Simulation summary

Crystal; Symmetry; Case; Method; Volume [Å³/atom]; measured
trigonal Ir1 Mo1 O6 Ru1; P3m1, no. 156; under biaxial strain of -2.4% in the (0001) plane; PET-OMat-S (machine-learned potential); 9.7; -
tetragonal Ca1 N2 Ti1; I4₁/amd, no. 141; -; r²SCAN; 11.7; Ca1 N2 Ti1 (Pmmn): volume 13.41 Å³/atom (293 K, diffraction)
rhombohedral ordered Cd₀.₇₅Zn₀.₂₅Te; R3m, no. 160; -; MACE-MPA-0 (machine-learned potential); 35.0; -
orthorhombic B4 Nb2 Sc1; Immm, no. 71; -; r²SCAN; 10.7; -
orthorhombic As3 Mg3 W1; Cmcm, no. 63; -; HSE06; 19.9; -
tetragonal MgSiAs₂ (magnesium silicon arsenide); P4̄2c, no. 112; -; r²SCAN; 23.4; -
tetragonal Pt1 Rh2 W3; P4/mmm, no. 123; -; r²SCAN+SOC; 14.8; -
hexagonal Bi1 Ir1 Sb1 Zr6; P6̄2c, no. 190; -; r²SCAN; 22.3; -